- C7H6CuIN4 (C2, Z = 4, 200 K, diffraction): cell volume V (measured) 940.3 Å³
- CoFeMnSi (F-43m, 16 atoms per cell, 300 K, powder X-ray diffraction): cell volume V (measured) 180.8 Å³
- Cs2Li2GeO4 (P-1, 18 atoms per cell, diffraction): cell volume V (measured) 301 Å³
- Zr (hcp, P63/mmc, 2 atoms per cell, 298 K): cell volume V (measured) 46.44 Å³
- Ba2CoP2O8 (P21/c, Z = 4, diffraction): cell volume V (measured) 756.4 Å³
- FeTiO3 (LiNbO3-type, R3c, hexagonal axes, 30 atoms per cell, hexagonal setting, synchrotron powder XRD): cell volume V (measured) 312.5 Å³
- MnF2 (rutile, P42/mnm, 6 atoms per cell, powder, 483 K, X-ray diffraction): cell volume V (measured) 78.93 Å³
- Hg (R-3m, 3 atoms per cell, solid mercury, hexagonal axes, below melting point): cell volume V (measured) 69.65 Å³
- TaN (NaCl type, Fm-3m, Z = 4, prepared at high pressure): cell volume V (measured) 84.32 Å³
- TiCd (P4/nmm, Z = 2, diffraction): cell volume V (measured) 75.51 Å³
- LuAl3Pb2O8 (Pn-3m, Z = 4, diffraction): cell volume V (measured) 817 Å³
- ZrP2(HO3)2 (P-3, 11 atoms per cell, X-ray powder diffraction): cell volume V (measured) 141.8 Å³